KRbTe (space group #216)
functional: PBEsol
εs: 6.1

InBiSe2S (space group #62)
functional: r2SCAN+rVV10
atomic volume: 26.6 Å3/atom

TiVTa2C2 (space group #156)
functional: MACE-MPA-0 (machine-learned potential)
atomic volume: 13.0 Å3/atom

rock-salt HfC (space group #225)
functional: r2SCAN
magnetic moment per atom: 0.00 μB per atom

GeSe2 (space group #164), two-dimensional crystal, N = 2 layers
functional: PBE+D3(BJ)
energy of cleavage: 0.38 J/m²

Li3Cu2S3 (space group R-3m)
functional: r2SCAN+rVV10
E_f: -0.95 eV/atom

chalcopyrite InCuTe2
functional: PBEsol
atomic volume: 29.6 Å3/atom
observed: volume = 29.33 Å³/atom (diffraction)

ordered In0.75Ga0.25Te (space group #156)
functional: HSE06+D3
E_f: -0.37 eV/atom

Tm2NiPd3In2 (space group Pn-3m)
functional: r2SCAN, quasi-harmonic to first order
r²SCAN orientation-averaged coefficient of linear thermal expansion at 300 K: 15.6 ×10⁻⁶ K⁻¹
linear thermal expansivity α averaged from 300 K to 1000 K using the r2SCAN meta-GGA: 15.9 ×10⁻⁶ K⁻¹
Grüneisen γ (300 K, r²SCAN): 2.46
r2SCAN thermal pressure coefficient at 300 K: 5.57 MPa/K

MnKO2 (space group #122)
functional: r2SCAN+U
magnetic moment per atom: 0.00 μB per atom

GaGeTe (space group #166)
functional: r2SCAN+rVV10
mean in-plane effective mass of electrons me*: 0.22 m₀

WMoC (space group #31)
functional: PET-OMAD-S (machine-learned potential)
atomic volume: 12.2 Å3/atom

rutile-type FeF2
functional: r2SCAN
largest local moment: 3.39 Bohr magnetons
spontaneous magnetization: 0.00 T
magnetic energy difference ΔE = E_other − EFM (lowest-energy other order): -34.1 meV per magnetic atom
observed: ordered moment = 3.93 μB (rutile, single crystal, for Fe, high-energy nonresonant magnetic x-ray diffraction); FeF2 (amorphous): saturation moment per atom = 1.3 μB (film, approximate; saturated at high field, below 21 K, magnetization)

K2LaO(AsO4) (space group Pna21)
functional: r2SCAN
density ρ: 4.14 g/cc
energy relative to competing phases: 63 meV per atom
cohesive energy per atom: 4.86 eV/atom

Fe3CdAlB3 (space group Pmmn)
functional: r2SCAN
density ρ: 6.91 g/cc
energy relative to competing phases: 43 meV per atom
cohesive energy per atom: 4.87 eV/atom
electronic density of states at the Fermi level N(EF): 0.26 per eV per atom

zinc-blende AlP (space group #216), +1.6% biaxial (110) strain at constant perpendicular cell length
functional: GW (G0W0@LDA)
computed smallest direct gap: 3.603 eV
observed: unstrained AlP (F-43m): smallest direct gap = 3.6 eV (298 K)

Ti3O4 (space group I4/mmm)
functional: PBEsol
magnetic moment per atom: 0.00 μB per atom

Al2Ta3TiC2 (space group #156)
functional: PBEsol
density ρ: 9.941 g/cc
mean nearest-neighbor separation: 2.316 Å
cell length a: 3.054 Å
cell length c: 13.83 Å
avg. NN distance at the Ta site (3 neighbors): 2.165 Å

LaNi2Sn2 (space group P21/m)
functional: PBE
elastic shear modulus: 26.6 GPa
modulus of elasticity: 73 GPa

Mn2Np (space group #227)
functional: r2SCAN
elastic shear modulus: 42 GPa
modulus of elasticity: 103 GPa

GeBi2SeTe3, sheet, two layers, turned 180°, Se over Bi
functional: PET-MAD-S 1.6 (machine-learned potential)
remark: doubtful: it includes the strain energy of another functional's geometry
bilayer binding energy: 0.131 J/m²

MnCo6Sb (space group P-6m2)
functional: r2SCAN
density ρ: 8.97 g/cc
energy relative to competing phases: 258 meV per atom
cohesive energy per atom: 4.09 eV/atom
electronic density of states at the Fermi level N(EF): 0.73 per eV per atom

SrCs2Br2Cl2 (space group #139)
functional: DD-r2SCANH with spin-orbit coupling
computed band-gap energy: 7.58 eV

K2Hf(AsO4)2 (space group P-3)
functional: r2SCAN
density ρ: 3.98 g/cc
energy relative to competing phases: -7 meV per atom
cohesive energy per atom: 5.01 eV/atom